Laboratory data

Mg2V2O7 (P-1, relative to liquid VOCl₃, as a mean over sites at −639 and −494 ppm, for V) | experimental | NMR chemical shift -566.5 ppm
Si (Fd-3m, relative to tetramethylsilane, by NMR, on a single crystal, for Si) | experimental | NMR chemical shift -82.5 ppm